At the r2SCAN + SOC level, Hf2TiS6 (C2/m) (remark: The undoped crystal's own electrons and holes change the coefficient by 10 μV/K or more up to 10¹⁸ per cm³ at 600 K and up to 10¹⁹ at 900 K, and the second set's often at heavier doping and lower temperature too. Those values hang on the gap, and on giving electrons and holes the same relaxation time. r2SCAN usually makes a gap too narrow. HSE06 gives these bands a gap of 1.28 eV) shows an intrinsic σ/τ at 600 K of 0.018 ×10¹⁸ per Ω m s and an intrinsic σ/τ at 900 K of 0.30 ×10¹⁸ per Ω m s.
At the r2SCAN+rVV10 level, Ca3AlAs3 (Cmce) shows a hole effective mass along the c axis of 0.88 m_0, a hole effective mass along a of 1.3 m_0 and a hole eff. mass (b direction) of 1.4 m_0.
At the r2SCAN + SOC level, HgSbAs (R3m) (remark: The undoped crystal's own electrons and holes change the coefficient by 10 μV/K or more up to 10²¹ per cm³ at 300 K, up to 10²¹ at 600 K and up to 10²¹ at 900 K, and the second set's often at heavier doping and lower temperature too. Those values, of which some even have their sign reversed, hang on the overlap, and on giving electrons and holes the same relaxation time. r2SCAN can close a real gap. HSE06 gives these bands no gap) shows an intrinsic σ/τ at 300 K of 130 ×10¹⁸ per Ω m s, an intrinsic σ/τ at 600 K of 130 ×10¹⁸ per Ω m s and an intrinsic σ/τ at 900 K of 140 ×10¹⁸ per Ω m s.
According to r2SCAN meta-GGA, F7PaTl3 (Cm) has a conduction-band effective mass of 1.10 m_0.
According to HSE06 hybrid DFT, Cu2GaTe3 (Cc) has a computed electronic band gap of 0.0 eV.
At the r2SCAN-L level, CoGaRuZr (F-43m) shows a mean atomic volume of 15 Å^3/atom.
At the HISS level, a BaCuSe3Y(010) slab (P2_1/m) (film 8.2 angstroms in thickness) shows a surface electron affinity χ of 2.7 eV.
At the DFT-LDA level, fluorite-type LuH2 (Fm-3m) shows a lattice constant a of 4.909 Å. When LuH2 (Fm-3m) is measured, a = 5.033 Å (cubic fluorite-type, powder).
According to r2SCAN meta-GGA, AgRuY4 (F-43m) has a position of the reflectivity dip of 670 nm and a reflectance at the dip minimum of 51 %.
At the r2SCAN+rVV10 level, C6H4N2S3 (Cc) shows a closest C–H contact distance of 1.08 Å, a closest C–N contact distance of 1.31 Å and a closest C–S contact distance of 1.70 Å.
According to r2SCAN+U, Cr2O12S3 (R-3) has a dω_max/dP of 4.3 cm-1/GPa, a γ_i of the highest-frequency mode of 0.22, a minimum mode Grüneisen parameter for frequencies at or above 50 cm-1 of -0.6 and a volumetric elastic modulus of 64 GPa.
At the HSE06 hybrid DFT level, a neutral missing Ti atom (v_Ti) (12-fold site) in CoS2Ti6 (P31m) (27 atoms/cell) shows an electronic DOS in a window of about ±0.4 eV centered on the Fermi energy of 0.512 states/eV per atom.
According to r2SCAN+rVV10, Br8Ca3Rb2 (C2/m) has an average atomic basin volume of rubidium from Bader analysis of 28.8 Å^3, an average atomic basin volume of calcium from Bader analysis of 13.8 Å^3 and an average atomic basin volume of bromine from Bader analysis of 43.6 Å^3.
At the HSE06 hybrid DFT level, an AgO2Rb(100) slab (Cmcm) (film 4.6 angstroms in thickness) shows a surface energy of 0.1 J/m2.
According to r2SCAN+rVV10 shifted to the HSE06 gap, BiK2ScSe4 (P2/m) has a principal refractive index at 589 nm (axis nearly normal to the ab plane) of 2.65, a refractive index n along [010] at λ = 589 nm of 3.09 and a n (λ = 589 nm, E at 3° to a) of 3.20.
At the r2SCAN+U level, AlCuF6K (Pnma) shows a computed smallest valence-to-conduction band separation at the same k-point of 3.12 eV.
According to HSE06 + SOC, the interface of Ge with Zn0.6875Mg0.3125S0.3125Se0.6875 grown on GaAs(110) (remark: this method failed a lab check: barrier for electrons) has an electron barrier from Ge into Zn0.6875Mg0.3125S0.3125Se0.6875 of 0.119 eV.
At the DFT (PBEsol) level, Ga2MgTe4 (I-4) shows a mean atomic volume of 31 Å^3/atom.
At the r2SCAN meta-GGA level, SrPtGa6 (P4/mmm) shows a per-atom electron population of the occupied Pt(5d) states of 8.9, a centre of gravity of the occupied Pt 5d states with respect to the Fermi energy of -4.05 eV, a per-atom electron population of the occupied Ga(4s) states of 1.1, a centre of gravity of the occupied Ga 4s states with respect to the Fermi energy of -6.75 eV, a per-atom electron population of the occupied Ga(4p) states of 2.2 and a centre of gravity of the occupied Ga 4p states with respect to the Fermi energy of -3.57 eV.
According to DD-r2SCANH, Cd3Mg3STe5 (P3m1) has a computed largest spacing between adjacent energy levels near the Fermi level of 1.914 eV and a computed E_LUMO − E_HOMO of 1.914 eV.
At the r2SCAN meta-GGA level, CdCu2PbS2Se2 (C2) ([010], [100] shear strain component = +2.4%) shows a mean NN distance of 2.396 Å, a minimum first-shell coordination distance d_min of Se of 2.440 Å and a largest Se–ligand distance in the first coordination shell of 2.707 Å.
At the r2SCAN+rVV10 level, Rb5AuBr4 (I4/mmm) shows a conduction-band effective mass of 0.53 m_0.
According to HSE06 hybrid DFT, CaNiSiO4·H2O (Cc) has a computed electronic band gap of 4.6 eV.
At the r2SCAN+rVV10 level, Ga2RhC4O4Cl7 (P-1) shows an E_hull of 156 meV/atom, an atomisation energy per atom of 4.53 eV per atom and a density ρ of 2.54 g/cm^3.
According to r2SCAN meta-GGA, AuIrMgZn (Pmmm) has a V_zz(Mg) of 1.50 ×10²¹ V/m², a quadrupole asymmetry parameter for magnesium of 0.13, a Mg NQCC (absolute value) of 7.20 MHz, a highest nuclear quadrupole resonance frequency of magnesium of 2.15 MHz, a V_zz(Zn) of 4.63 ×10²¹ V/m² and a quadrupole asymmetry parameter for zinc of 0.37.
According to r2SCAN-L, Ag4GeSe2Te4Ti (Cm) (remark: doubtful: the gap is so narrow that the bands may be crossed or inverted) has a computed electronic band gap of 0.1 eV.
According to r2SCAN with HSE06 band edges, a missing H atom (v_H) in CsCa(N3)3·H2O (P-1) (Wyckoff 2i, at 0.03 0.54 0.31 in direct coordinates) (remark: further charges may be stable) has a number of unpaired spins in charge state 0 of 1 and a number of unpaired spins in charge state -1 of 0.00.
At the rVV10 level, C4H8N10O8 (P-1) ((010) in-plane biaxial strain of +1.6%, no out-of-plane cell relaxation) (remark: doubtful) shows a conduction-band effective mass of 4.88 m_0.
According to r2SCAN+U, MgMn6O12 (Cc) has a linear pressure coefficient of E_g of -48.7 meV/GPa, a computed derivative of the band gap with respect to ln V of 5.38 eV, a logarithmic derivative of the magnetic moment with respect to volume of 0.26 and a K of 110 GPa.
At the r2SCAN + SOC level, free carriers (electrons) in MgMoO6Te (P2_12_12) shows a 600 K Seebeck coefficient when doped to 1e+18 carriers per cubic centimeter of -742 μV/K, a 600 K Seebeck coefficient when doped to 1e+19 carriers per cubic centimeter of -544 μV/K, a 600 K Seebeck coefficient when doped to 1e+20 carriers per cubic centimeter of -347 μV/K and a 600 K Seebeck coefficient when doped to 1e+21 carriers per cubic centimeter of -161 μV/K.
According to r2SCAN meta-GGA, CuMgO12P4 (C2/c) (600 K) has a Λ_median of heat-carrying phonons of 6.5 nm, a κ-weighted median phonon speed of 3.1 km s⁻¹ and a median lifetime of the phonons responsible for heat conduction of 2.0 ps.
According to rVV10, TiMo3 (R-3m) (+3% biaxial strain in the (11-20) plane) has an electronic DOS in a window of about ±0.2 eV centered on the Fermi energy of 0.828 states/eV per atom and a mean Fermi velocity ⟨v_F⟩ of 5.130 10⁵ m/s.